{"formula": "alpha-Tl2TeO3", "sg": "Pban, no. 50", "xc": "r2SCAN+rVV10", "cell volume per atom [Å³/atom]": 19.5, "measured": "volume 20.07 Å³/atom (diffraction)"}